r²SCAN predicts that SrNi2Pt3 (P6/mmm) has a density of states at the Fermi level of 0.59 per eV per atom.

SCAN predicts that Y3Ga5O12 (Ia-3d) has a formation energy from the elements of -2.81 eV per atom.

r²SCAN predicts that cerussite (PbCO3) (Pnma) has a dimensionless Fröhlich coupling strength for electrons of 3.57, a polaron binding energy for electrons of 141 meV, an electron effective mass including polaronic renormalisation of 1.4 m₀, a Fröhlich polaron coupling constant for holes of 6.04 and a ⟨ħω_LO⟩ of 38 meV.

r²SCAN gives Sr2Au6ZnAl (C2/m) a density of states at the Fermi level of 0.36 per eV per atom.

r²SCAN predicts that LaGdS2 (R-3m) has a sulfur 3p occupation number per atom of 4.5 and a normalized first moment of the occupied S 3p projected density of states about EF of -4.93 eV.

HSE06 predicts that K2Pd3US6 (Fmmm) has a computed electronic band gap of 1.56 eV.

r2SCAN+rVV10 with HSE06 band edges gives WS2 on MoSTe a ΔEc (WS2 relative to MoSTe) of -0.486 eV.

r2SCAN with the gap of HSE06, with independent particles predicts that CaPbTi2O6 (Amm2) has a k_film(633 nm) of 0.00 and a real part of the film's complex refractive index at 633 nm of 2.27.

r²SCAN gives Mg2Co (I4/mcm) an absorption cross section per unit volume of a small sphere in water from 400 to 700 nm of 15 μm²/μm³ and an absorption cross section per unit volume of a small sphere in water from 700 to 1350 nm of 7.6 μm²/μm³.

r2SCAN+U+rVV10 shifted to the HSE06 gap gives NaVI4 (P-1) a computed onset energy in excess of the band gap Eg of 0.25 eV, a direct absorption onset at α = 10 μm⁻¹ of 1.74 eV, a direct optical absorption coefficient α at λ = 589 nm of 8.6 per μm and a maximum theoretical PV efficiency for a 0.5-micrometer-thick absorber (direct absorption only) of 24.1 %.

r2SCAN + SOC predicts that Sc2FeAu (P4/mmm) has a magneto-crystalline anisotropy energy density K_MCA of 2.76 MJ/m³ and a spin magnetization μ₀M of 0.19 T.

r2SCAN with HSE06 band edges gives interstitial Cl in ferroelectric LiTaO3 (R3c) (in the growth that favours it most) a defect formation energy at mid-gap of 5.50 eV.

r²SCAN gives Ni2AuIn (I-4m2) a bare plasma frequency ωpl of 5.37 eV, a √⟨v_F²⟩ of 5.67 ×10⁵ m/s, a ρ0λ product of 9.95 ×10⁻¹⁶ Ω m², a lowest plasma frequency ωp of 4.81 eV, a maximum plasma frequency of 6.34 eV and a ρλ product along the best axis of 6.95 ×10⁻¹⁶ Ω m².

r2SCAN + SOC gives TlGaSe2 (I4/mcm) (remark: The undoped crystal's own electrons and holes change the coefficient by 10 μV/K or more up to 10¹⁸ per cm³ at 600 K and up to 10¹⁹ at 900 K, and the second set's often at heavier doping and lower temperature too. Those values hang on the gap, and on giving electrons and holes the same relaxation time. r2SCAN usually makes a gap too narrow. HSE06 gives these bands a gap of 0.73 eV) a Seebeck coefficient along a at zero doping and T = 300 K of 191 μV/K, a Seebeck coefficient along a at zero doping and T = 600 K of 128 μV/K, a Seebeck coefficient along a at zero doping and T = 900 K of 90 μV/K, a c-axis Seebeck coefficient αc (undoped, T = 300 K) of -975 μV/K, a c-axis Seebeck coefficient αc (undoped, T = 600 K) of -546 μV/K and a c-axis Seebeck coefficient αc (undoped, T = 900 K) of -407 μV/K.

HSE06 gives CuIn3 (P21/m) (remark: doubtful: it includes the strain energy of another functional's geometry) a formation energy from the elements of 0.00 eV per atom.

r²SCAN predicts that CaSiO3 (C2/c) has a hole effective mass along [10−1] of 1.8 m₀, a b-axis hole effective mass of 4.5 m₀ and a hole effective mass at 26° from the normal to the ab plane of 9.3 m₀.

r²SCAN predicts that ZrSe (Pnma) has a highest lattice vibrational frequency of 238 cm⁻¹, an average phonon frequency ⟨ω⟩ of 167 cm⁻¹, a Debye temperature from the mean phonon frequency of 320 K, a largest phonon band gap of 0 cm⁻¹, a ZPE of 31.1 meV atom⁻¹ and a specific heat capacity at constant volume cV (T = 298 K) of 0.277 J g⁻¹ K⁻¹.

r2SCAN+rVV10 gives AgP2 (P21/c) a density of 4.94 g/cc, an energy above the convex hull of competing phases of 13 meV atom⁻¹ and a crystal binding energy relative to isolated atoms of 3.45 eV per atom.

When HfPt3 (P63/mmc) is measured, the volume is 15.83 Å³/atom (diffraction). r²SCAN gives Ni3Ti-type HfPt3 an atomic volume of 16.1 A^3/atom.

r²SCAN predicts that CaFeAl9 (P63/mmc) has a density of states at the Fermi level of 0.29 per eV per atom.

r2SCAN+rVV10 predicts that Na (110) on top of Cr2AlC (10-10), fit 3 has a work of separation of 1.10 J m-2, a shortest distance across the interface of 2.57 Å and a contact potential difference of -1.44 eV.

r²SCAN gives Hf2Zn (I4/mcm) a Hf 5d contribution to N(EF) in states per eV per Hf atom of 0.85 and a Zn 3d contribution to N(EF) in states per eV per Zn atom of 0.014.

r2SCAN+U predicts that Rb2NiPu3O12 (P-1) has a mean Rb Bader volume of 30.6 Å^3, a mean Ni Bader volume of 8.4 Å^3, a mean Pu Bader volume of 13.6 Å^3 and a mean O Bader volume of 15.9 Å^3.

r2SCAN+D3(BJ) predicts that Mg4Cl3FAt4 (I-42m) has a softest optical mode frequency at q = 0 (negative if unstable) of -107.7 cm⁻¹.